* La2Pd4Ga3 (space group Cmce): r²SCAN cell volume per atom 19.2 Å^3/atom
* MgCd2Sn2O5 (space group Cm): PBEsol cell volume per atom 15.5 Å^3/atom
* PuBi₂ (space group Cmcm, No. 63): r2SCAN+rVV10 cell volume per atom 29.6 Å^3/atom
* Mg5Ni9P7 (space group P-6): r²SCAN cell volume per atom 12.8 Å^3/atom
* Ta4ReWMnFe (space group Pmm2): HSE06 (remark: doubtful) cell volume per atom 15.7 Å^3/atom
* GeC (germanium carbide) (space group P4₂/mnm, No. 136): GFN1-xTB (tight binding) cell volume per atom 13.1 Å^3/atom
* Ta2Sn2S7Se (space group P3m1), at 2 GPa: rVV10 cell volume per atom 21.1 Å^3/atom
* CoOF (cobalt oxyfluoride) (space group Pmmn, No. 59): r2SCAN+U+rVV10 cell volume per atom 9.7 Å^3/atom
* PdGeS₄ (space group C2/m, No. 12): rVV10 cell volume per atom 19.8 Å^3/atom
* Li₂LaAlO₄ (space group I4̄2m, No. 121), +0.8% isotropic strain within the (110) plane: PBEsol cell volume per atom 11.2 Å^3/atom
* monoclinic hafnium molybdate (space group C2/c, No. 15): r2SCAN+SOC cell volume per atom 12.9 Å^3/atom
* GdFe3(BO3)4 (space group R32): revPBE+D3 (remark: D3 may have made this false) cell volume per atom 10.2 Å^3/atom; vs experimental value: volume 9.87 Å³/atom (297 K, diffraction)
* Mn2Co3Si (space group Cmmm), +1.5% biaxial strain in the (001) plane: PBEsol cell volume per atom 11.1 Å^3/atom
* AuZn (space group P2₁3, No. 198): HSE12 cell volume per atom 16.1 Å^3/atom; vs experimental value: AuZn (Pm-3m): volume 16.23 Å³/atom (diffraction)
* ScPt2Sn (space group I4/mmm): r2SCAN+SOC cell volume per atom 17.7 Å^3/atom; vs experimental value: ScPt2Sn (Fm-3m): volume 17.28 Å³/atom (diffraction)
* Y₃NiRh₂In₃ (space group P6̄2m, No. 189): r²SCAN cell volume per atom 20.6 Å^3/atom
* Y4ZnC2Bi (space group P-6m2): r²SCAN cell volume per atom 21.9 Å^3/atom
* Gd₂Ni₈SnGe (space group Immm, No. 71): r²SCAN cell volume per atom 14.5 Å^3/atom
* Ni₃CuAl₂ (space group Cmmm, No. 65): PBEsol cell volume per atom 11.4 Å^3/atom
* CsBaSb (space group P4/nmm): r²SCAN cell volume per atom 53.3 Å^3/atom
* C₈H₄N₂S₂ (space group P2₁/c, No. 14): r2SCAN+D3(BJ) cell volume per atom 11.5 Å^3/atom; vs experimental value: volume 11.69 Å³/atom (153 K, diffraction)
* ScAg3As2O8 (space group C2/m), +0.8% biaxial strain in the (100) plane: HSE06 cell volume per atom 13.7 Å^3/atom
* Zr₂Pd₂AgAuIn₂ (space group P4̄m2, No. 115): r²SCAN cell volume per atom 18.6 Å^3/atom
* La2Ni3PtAs4 (space group P-4m2): r²SCAN cell volume per atom 17.7 Å^3/atom
* Ca₅Bi₂O₂ (space group P4/mmm, No. 123): SCAN cell volume per atom 23.9 Å^3/atom
* Bi₄SOSe₂Cl₄ (space group Cm, No. 8), +4.5% axial strain in the [001] direction: PET-OMat-S+D3(BJ) (machine-learned potential) cell volume per atom 26.6 Å^3/atom
* Pb₂MgMnS₂Br₄ (space group P2₁/c, No. 14): r2SCAN+U+rVV10 cell volume per atom 26.1 Å^3/atom
* NaInO (space group C2/m, No. 12): r²SCAN cell volume per atom 17.6 Å^3/atom
* B33 ZrNi (space group Cmcm, No. 63): PBE+D3 cell volume per atom 16.2 Å^3/atom; vs experimental value: volume 16.65 Å³/atom (diffraction)
* Au₂MnSiS₃Te (space group Cm, No. 8): PBEsol cell volume per atom 21.7 Å^3/atom
* Zn2Ge2AsP3 (space group C2): r²SCAN cell volume per atom 20.5 Å^3/atom
* MgPd₅ (space group Cmmm, No. 65), at a pressure of 4.5 GPa: EAM (force field) cell volume per atom 15.2 Å^3/atom